LaRbO₂ [P6₃/mmc, no. 194] was studied in r2SCAN+D4, where its atomic volume equals 20 Å^3/atom. As measured, LaRbO2 (R-3m) has a volume of 19.82 Å³/atom (diffraction).
VCoSi on ZnO(000-1) was studied in r2SCAN meta-GGA, where its interfacial energy per unit area (γ_int) equals 0.34 J m⁻².